In the gas phase, Au has a first ionization energy of 9.23 eV as a free atom.

Tables give the first ionization energy of Hg as 10.44 eV.